First-principles data

formula; space group; method; remark; ΔH_f [eV atom⁻¹]; expt.
RbTl2NbBr8; P2/m; r²SCAN+rVV10; -; -1.11; -
SrAgAu2Ga2; P-3m1; DFT-r2SCAN; -; -0.50; -
AgAu4; C2/m; DFT-r2SCAN; -; -0.04; -
chalcopyrite copper gallium sulfide; I-42d; rVV10; -; -0.61; -
VCo10B3; Fm-3m; DFT-r2SCAN; -; -0.14; -
Y5As4Te; Immm; BEEF-vdW; -; -1.52; -
Ba2O; P4/nmm; DFT-r2SCAN; -; -1.81; -
Hg2SbF5; P1; r²SCAN+rVV10; -; -1.92; -
CePu2O6; P-3m1; DFT-r2SCAN; -; -3.63; -
roquesite (copper indium sulfide); -; r²SCANh; -; -0.69; formation enthalpy = -222 kJ/mol, or -0.574 eV per atom (from 902 to 1,110 K, by Knudsen-cell mass spectrometry)
C30H18CuN2O8Re2S10; P-1; r²SCAN+rVV10; -; -0.15; -
Y3Pd3Al8; Immm; DFT-r2SCAN; -; -0.73; -
Ga4NP2As; P-4m2; WC; doubtful: it includes the strain energy of another functional's geometry; -0.23; -
RbNpF6; R-3; r²SCAN+U; -; -3.48; -
Rb3Fe2GaO6; P21; DFT-r2SCAN; -; -1.85; -
calcium azide (Ca(N3)2); Fddd; DFT-r2SCAN; -; -0.20; formation enthalpy = 3.5 kcal/mol (298 K)
V3Ni13Cu2; Cmmm; DFT-r2SCAN; -; -0.12; -
BaCr2SnS5; P2_1/c; DFT-r2SCAN; -; -1.24; -
AgBC4P4; P-43m; DFT-PBEsol; -; 1.09; -
defect chalcopyrite mercury indium selenide; -; DFT-PBEsol; -; -0.44; -
BeGa2SiN4; Pna21; DFT-r2SCAN; -; -1.00; -
BaYCoMnO5; P4mm; r²SCAN+U; -; -2.62; -
La6CoRhPt2; R3; DFT-r2SCAN; -; -0.63; -
GaGeMoO6; P42nm; r²SCAN+U; -; -2.00; -
CrFI2; Immm; TM; doubtful: it includes the strain energy of another functional's geometry; -1.35; -
Hf3MoSe6; R-3; DFT-PBEsol; -; -1.09; -
HfRhGe; P-62m; DFT-r2SCAN; -; -0.94; -
Rb2ScInO4; P-3m1; DFT-r2SCAN; -; -2.33; -
Ca3Ag3Au2; P-62m; DFT-r2SCAN; -; -0.52; -
ilmenite-type ZnGeO3; R-3; DFT (LDA); -; -1.92; -
Rb2UTa3O12; R-3m; DFT-r2SCAN; -; -2.89; -
Cu(OH)Cl; P21/c; r²SCAN+rVV10; -; -0.92; -